DFT results

KH$_{2}$PO$_{2}$ (C2/c, No. 15)
functional: DFT (r2SCAN)
formation energy: -1.45 eV per atom

Ag2Nb4O11 (R3c)
functional: hybrid DFT (HSE06)
calculated E$_{g}$^dir: 3.85 eV
calculated band-gap energy (incl. SOC): 3.75 eV
lab value: smallest direct gap = 3.3 eV (powder, UV-visible diffuse reflectance), band gap = 3.1 eV

YFe5P3 (Pnma)
functional: DFT (r2SCAN)
remark: metallic, and in good metals electrons carry most of the heat
ratio of bulk modulus to shear modulus: 1.75
longitudinal elastic wave velocity (v$_{l}$): 5.93 km/s
transverse acoustic velocity: 3.38 km/s
average sound speed v$_{avg}$: 3.75 km/s
Debye temp.: 471 K
minimal lattice thermal conductivity (k$_{min}$): 1.3 W/m-K

La$_{2}$SeF$_{4}$ (P4$_{2}$/mnm, No. 136)
functional: DFT (r2SCAN)
rate of change of the band gap with pressure: 45.7 meV/GPa
calculated V(dE_g/dV): -4.33 eV
calculated hydrostatic deformation potential of the lowest direct gap (dE/d ln V): -4.33 eV
B: 94.8 GPa

amorphous Sb24Ga10S48.8Se17.2
functional: a learned potential
density (d): 4.128 g/cm³
atomic number density ρ$_{0}$: 38.013 atoms/nm³

Pb3O2(SO4) (P21/m)
functional: r²SCAN+rVV10
energy above hull (E$_{hull}$): 4 meV atom⁻¹
crystal binding energy relative to isolated atoms: 4.45 eV per atom
crystal density: 7.77 g/cm³
formation energy with SOC: -1.423 eV per atom
lab value: density = 7.6 g/cm³ (β, monoclinic), formation enthalpy = -1373.1 kJ/mol (298 K)

LaTaO$_{4}$ (Pbca, No. 61), +2.4% isotropic strain within the (001) plane
functional: DFT (r2SCAN)
m$_{e}$*: 0.80 m0

SrAu2In (P63/mmc)
functional: DFT (r2SCAN)
calculated band-gap energy (incl. SOC): 0.00 eV

CrSe$_{2}$ (P$\bar{3}$m1, No. 164)
functional: r²SCAN+rVV10
average interband ε₂ between 800 and 2500 nm: 13

antiferrodistortive SrTiO$_{3}$, strontium-site lithium (Li$_{Sr}$)
functional: r²SCAN with HSE06 band edges
remark: By its imaginary polar vibration the perfect crystal would distort at 0 K, and these numbers are for the undistorted form
transition level ε(+/-) measured from the VBM: 0.52 eV
transition level ε(+/-) measured down from the CBM: 2.87 eV

InNF (C2/m, No. 12)
functional: hybrid DFT (HSE06)
calculated VBM–CBM gap: 2.22 eV

Y$_{5}$SiSe$_{4}$ (I4/m, No. 87)
functional: DFT (r2SCAN)
yttrium 4d occupation number per atom: 2.1
silicon 3p occupation number per atom: 3.2
DOS-weighted average of E − E$_{F}$ over occupied Si 3p states: -2.27 eV
selenium 4p occupation number per atom: 4.6
DOS-weighted average of E − E$_{F}$ over occupied Se 4p states: -5.03 eV

KCu4AsS4 (P21), Co on As's site, in the growth that favours it most
functional: r²SCAN with HSE06 band edges
remark: further charges may be stable
ΔH$_{f}$ (E$_{F}$ = E$_{VBM}$ + E$_{g}$/2): 1.60 eV

La$_{6}$PtAg$_{5}$ (Cmmm, No. 65), (100) surface plane, outermost layer La$_{6}$PtAg$_{5}$, subsurface La$_{6}$PtAg$_{5}$
functional: DFT (r2SCAN)
directionally averaged tensile surface stress: 0.8 N/m

K$_{2}$UHfN$_{4}$ (P2/m, No. 10)
functional: DFT (r2SCAN)
m$_{e}$*[010]: 1.4 m0
electron effective mass at 19° from [10$\bar{1}$]: 4.1 m0
electron effective mass at 10° from [101]: 11 m0

LaRh2O5 (Pnma)
functional: DFT (r2SCAN)
mean atomic volume: 11.8 Å^3/atom

Li2SrGeS4 (I-42m), Li vacancy, in the growth that favours it most
functional: r²SCAN with HSE06 band edges
remark: further charges may be stable
ΔH$_{f}$ (E$_{F}$ = E$_{VBM}$ + E$_{g}$/2): 0.12 eV

SnGeSb$_{2}$ (R$\bar{3}$m, No. 166)
functional: r²SCAN+rVV10
DOS at E$_{F}$: 0.43 per eV per atom

AuCu2In4, (100) film, about 11 Å thick (on the ordered crystal's own axes), with Sn for the outermost In
functional: vdW-DF2
DOS near E$_{F}$ (about ±0.2 eV): 0.438 states/eV per atom

CsTlHg$_{2}$Se$_{4}$ (I222, No. 23)
functional: r²SCAN+rVV10
rate of change of the band gap with pressure: -92.8 meV/GPa
calculated V(dE_g/dV): 1.56 eV
calculated hydrostatic deformation potential of the lowest direct gap (dE/d ln V): 1.37 eV
B: 16.8 GPa

BaNi$_{4}$Sn$_{12}$ (Im$\bar{3}$, No. 204)
functional: DFT (r2SCAN)
remark: metallic, and in good metals electrons carry most of the heat
ratio of bulk modulus to shear modulus: 2.83
longitudinal elastic wave velocity (v$_{l}$): 3.78 km/s
transverse acoustic velocity: 1.85 km/s
average sound speed v$_{avg}$: 2.08 km/s
Debye temp.: 217 K
minimal lattice thermal conductivity (k$_{min}$): 0.51 W/m-K

Cu2GaAlTe4 (I-4), Mg on Ga's site, in the growth that favours it most
functional: r²SCAN+rVV10 with HSE06 band edges
defect formation energy of the 0 charge state for E$_{F}$ at the valence band edge: 0.70 eV
defect formation energy of the -1 charge state for E$_{F}$ at the valence band edge: 0.74 eV

SnF$_{4}$ (I$\bar{4}$3m, No. 217), P = 6 GPa
functional: PBEsol0
calculated direct band gap: 4.380 eV

Ti$_{2}$Ni$_{2}$GaSb (I$\bar{4}$2d, No. 122), antimony-site arsenic (As$_{Sb}$), in the growth limit that most favours this defect
functional: r²SCAN with HSE06 band edges
defect formation energy of the 0 charge state for E$_{F}$ at the valence band edge: 0.00 eV

Co$_{2}$Al$_{5}$ (P6$_{3}$/mmc, No. 194)
functional: B3LYP
mean atomic volume: 13.7 Å^3/atom
lab value: volume = 13.67 Å³/atom (diffraction)

InAlSb$_{2}$ (P2/m, No. 10)
functional: DFT-PBEsol
lowest zone-center optical phonon frequency (negative if imaginary): 40.13 cm-1

Ca$_{3}$Au$_{4}$Zn$_{7}$ (P$\bar{1}$, No. 2), neutral zinc-on-gold antisite (Zn$_{Au}$) (5-fold site), 28-atom supercell
functional: BEEF-vdW
DOS near E$_{F}$ (about ±0.4 eV): 0.419 states/eV per atom

HfRh$_{4}$In$_{2}$Si (P4/mmm, No. 123)
functional: hybrid DFT (HSE06)
calculated VBM–CBM gap: 0.00 eV

orthorhombic Cu$_{2}$MnGeS$_{4}$
functional: DFT (r2SCAN)
single-crystal elastic constant C11: 121 GPa
single-crystal elastic constant C12: 58.3 GPa
single-crystal elastic constant C13: 50.2 GPa
single-crystal elastic constant C22: 114 GPa
single-crystal elastic constant C23: 50.0 GPa
single-crystal elastic constant C33: 144 GPa

Sc$_{4}$ZnS$_{2}$ (Cmcm, No. 63), gap: HSE06
functional: PBEsol, with independent particles
film thickness required to reach an optical density of 3 at 193 nm: 69 nm
n (film, λ = 193 nm): 1.56
193 nm k value of the film: 1.58

Ca$_{4}$AlGa$_{3}$O$_{10}$ (Fmm2, No. 42)
functional: DFT-PBEsol
mean electronic dielectric constant ε$_{∞}$: 3.809
directionally averaged long-wavelength refractive index: 1.952

Ca$_{7}$Mn$_{16}$BeAs$_{16}$ (Pm, No. 6)
functional: DFT (r2SCAN)
mean atomic volume: 21.1 Å^3/atom